{"formula": "MnVSe3F", "sg": "No. 1", "xc": "r2SCAN+rVV10", "ρ [g/cm^3]": 4.95, "decomposition energy ΔE_d (compound minus competing phases) [meV per atom]": 61, "cohesive energy (E_coh) [eV/atom]": 4.20, "electronic DOS g(E_F) [per eV per atom]": 0.21}
{"formula": "Ca3Ta2O8", "sg": "No. 88", "xc": "r²SCAN", "shear modulus G [GPa]": 62, "Young's modulus [GPa]": 161}
{"formula": "fcc Ar", "sg": "Fm-3m", "xc": "r2SCAN+rVV10", "average QTAIM atomic volume of Ar [Å3]": 33.8}
{"formula": "TlZnP3O9", "sg": "No. 57", "xc": "r²SCAN", "effective mass of electrons along the crystallographic a axis [m₀]": 0.53, "electron effective mass along [010] [m₀]": 1.3, "effective mass of electrons along the crystallographic c axis [m₀]": 3.3}
{"formula": "Mn3Fe2NiAl6", "sg": "No. 65", "xc": "r²SCAN", "remark": "doubtful", "DOS within ~0.4 eV of E_F [states/eV per atom]": 0.465, "electron spin polarization in an energy window around E_F [%]": -20.81, "largest atomic spin magnetic moment [μ_B]": 3.038, "energy of mixing ΔE_mix (reference states: MnFeAl2 and MnNiAl2, both in space group P4/mmm) [meV per atom]": -13.28}
{"formula": "CuMnFeTe3", "sg": "No. 11", "xc": "r2SCAN+rVV10", "total magnetic moment per atom [μ_B/atom]": 0.11}
{"formula": "SrV2O6", "sg": "C2/m", "case": "+1.6% biaxial strain in the (010) plane", "xc": "r2SCAN+D3(BJ)", "atomic volume [Å³ per atom]": 13.2, "experiment": "unstrained SrV2O6 (Pnma): volume = 12.49 Å³/atom (diffraction)"}
{"formula": "trigonal SiO2(01-11) grown on CuAlTe2(110)", "xc": "r2SCAN+rVV10 with HSE06 band edges", "band offset VBM(film) − VBM(substrate) [eV]": -3.47, "band offset CBM(film) − CBM(substrate) [eV]": 2.29}
{"formula": "Sc4PTe4", "sg": "No. 12", "xc": "OFR2", "DOS within ~0.2 eV of E_F [states/eV per atom]": 0.367}
{"formula": "CuCoIrO6", "sg": "No. 2", "xc": "r2SCAN+U", "Fermi-level DOS including spin-orbit effects [per eV per atom]": 0.44}
{"formula": "Ti(CO3)2", "sg": "No. 14", "case": "(001) slab, terminated by a half-occupied layer of O, with C, 2 O, Ti, 2 O, C and 2 O beneath", "xc": "r²SCAN", "outward relaxation of surface O atoms relative to the slab center [Å]": -0.19}
{"formula": "Chinese blue (BaCuSi4O10)", "xc": "r2SCAN+U", "total magnetic moment per atom [μ_B/atom]": 0.06}
{"formula": "rhombohedral MoS2", "case": "p-type carriers", "xc": "HSE06+SOC", "Seebeck coefficient α for a doping density of 1e+18/cm³ at 600 K [uV/K]": 537, "Seebeck coefficient α for a doping density of 1e+19/cm³ at 600 K [uV/K]": 340, "Seebeck coefficient α for a doping density of 1e+20/cm³ at 600 K [uV/K]": 157, "Seebeck coefficient α for a doping density of 1e+21/cm³ at 600 K [uV/K]": 50}
{"formula": "BaNi2Si", "sg": "No. 166", "xc": "MACE-MPA-0 (machine-learned potential)", "bulk elastic modulus [GPa]": 70}
{"formula": "CoZnIn", "sg": "Pmmm", "xc": "r²SCAN", "Co 3d contribution to N(E_F) in states per eV per Co atom": 0.51, "Zn 3d contribution to N(E_F) in states per eV per Zn atom": 0.014, "In 5s contribution to N(E_F) in states per eV per In atom": 0.011, "In 5p contribution to N(E_F) in states per eV per In atom": 0.13}
{"formula": "Fe5IrB2", "sg": "No. 38", "case": "(001) slab", "xc": "r²SCAN", "surface energy per unit area [J m-2]": 2.54}
{"formula": "GaN", "case": "native Ga interstitial complexed with a C substitutional on N", "xc": "HSE", "remark": "shallow levels aren't counted", "upper limit of the stable charge-state range [e]": 2, "lowest stable charge state q_min [e]": 0}
{"formula": "Fe2Ga", "sg": "P-62m", "xc": "r²SCAN", "net magnetization [T]": 1.61, "spin polarization at E_F [%]": -20}
{"formula": "Cs2ScI5", "sg": "P4/mmm", "case": "-0.75% uniaxial strain along [001]", "xc": "MS-PBEl", "total energy per atom referenced to zero strain [meV per atom]": 0.285, "uniaxial tensile stress (negative in compression) [GPa]": -0.190}
{"formula": "Li3VS3Se", "sg": "R3m", "xc": "PBEsol+DMFT", "computed VBM–CBM gap [eV]": 1.92}
{"formula": "Ti(0001)/InGaSb2(100) [zincblende (110)] interface", "xc": "r2SCAN+rVV10", "shortest distance across the interface [Å]": 2.60, "interfacial dipole shift [eV]": 0.28}
{"formula": "Ba2CaSi2O6", "sg": "No. 166", "xc": "r2SCAN shifted to the HSE06 gap", "threshold energy for direct absorption of 1 per micrometer [eV]": 5.20, "computed absorption onset relative to the band gap [eV]": 0.66, "threshold energy for direct absorption of 10 per micrometer [eV]": 5.52, "α_dir(589 nm) [per μm]": 0.00, "ideal solar cell efficiency for a 0.5 μm thick absorber with direct absorption only [%]": 0.0}
{"formula": "YNiTiS5", "sg": "No. 58", "xc": "r2SCAN+rVV10", "atomic volume [Å³ per atom]": 19.0}
{"formula": "Na3AuO", "sg": "No. 221", "case": "(001) plane strained biaxially by +3%", "xc": "PBEsol on HSE06 bands+SOC", "remark": "doubtful", "isotropically averaged electron mobility μ_e at room temperature [cm² V⁻¹ s⁻¹]": 117.0, "μ_n (∥ strain plane, avg., 300 K) [cm² V⁻¹ s⁻¹]": 125.4, "electron mobility μ_e normal to the strain plane at room temperature [cm² V⁻¹ s⁻¹]": 100.0}